Within DFT-PBE, TiTc (Pm-3m) is found to have a volume of 15.0 Å³/atom. In the lab, TiTc (Pm-3m) shows a volume of 15.04 Å³/atom (diffraction).
Ga2CaBr5Cl (P1) was studied in r2SCAN+rVV10, where its volume equals 31.4 Å³/atom.
PbTl2P4O12 (I-4) was studied in DFT-r2SCAN, where its volume equals 15.7 Å³/atom.
L12 Pd3Cu was studied in MEAM (force field), where its volume equals 13.8 Å³/atom.
Within PET-MAD-S 1.6 (machine-learned potential), ZnKAs (P-6m2) is found to have a volume of 26.3 Å³/atom. Experimentally, ZnKAs (P63/mmc) has a volume of 26.43 Å³/atom (diffraction).
Cu2MgO4 (I41/amd) was studied in DFT-r2SCAN, where its volume equals 11.2 Å³/atom.
AlRu2Nb (P4/mmm) was studied in DFT-PBE, where its volume equals 14.9 Å³/atom. In the lab, AlRu2Nb (Fm-3m) shows a volume of 14.43 Å³/atom (diffraction).
Within MEAM (force field), B11 AgZr (P4/nmm) (uniaxial strain ε = +2.4% along [110]) is found to have a volume of 20.2 Å³/atom. When unstrained AgZr (P4/nmm) is measured, the volume is 19.85 Å³/atom (diffraction).
B2NP (P3m1) (uniaxial strain ε = +1.6% along [1-100]) was studied in GFN1-xTB (tight binding), where its volume equals 9.1 Å³/atom.
AgMnCl3 (R-3) was studied in r2SCAN+U+rVV10, where its volume equals 22.0 Å³/atom.
Within DFT-r2SCAN, FeY3La3Sb2 (P-62m) is found to have a volume of 30.4 Å³/atom.
TaCsO3 (Pm-3m) was studied in DFT-r2SCAN, where its volume equals 13.9 Å³/atom.
Within DFT-r2SCAN, NiCoSiP (Pmc2_1) is found to have a volume of 11.6 Å³/atom.
B2 AuZn (Pm-3m) (+1% uniaxial strain along [111]) was studied in MACE-MPA-0 (machine-learned potential), where its volume equals 16.2 Å³/atom. Measurements on unstrained AuZn (Pm-3m) find a volume of 15.48 Å³/atom (diffraction).
Within DFT-r2SCAN, SrPdSn (Pnma) is found to have a volume of 24.8 Å³/atom.
SnC (R3m) was studied in optB88-vdW, where its volume equals 18.4 Å³/atom.
Within DFT-PBE, YCu2BS4 (Ama2) is found to have a volume of 17.1 Å³/atom.
CsAgCl2 (Cmcm) was studied in DFT-r2SCAN, where its volume equals 30.1 Å³/atom. Experimentally, CsAgCl2 (Cmcm) has a volume of 29.84 Å³/atom (diffraction).
MgNaAs (P4/nmm) was studied in PET-MAD-S 1.6 (machine-learned potential), where its volume equals 22.7 Å³/atom. Experimentally, MgNaAs (P4/nmm) has a volume of 23.26 Å³/atom (diffraction).
CdNi2Mg5Sm2 (P4/m) was studied in DFT-r2SCAN, where its volume equals 21.3 Å³/atom.
Within DFT-PBEsol, TiPd2Te2 (P-4m2) is found to have a volume of 22.8 Å³/atom.
Within r2SCAN+rVV10, In6Ba2Se11 (P1) is found to have a volume of 30.4 Å³/atom.
Cu2HfSr3Sb4 (I-42d) was studied in DFT-r2SCAN, where its volume equals 30.1 Å³/atom.
InKSe2 (I-42d) was studied in r2SCAN+rVV10, where its volume equals 31.5 Å³/atom. In the lab, InKSe2 (C2/c) shows a volume of 31.17 Å³/atom (diffraction).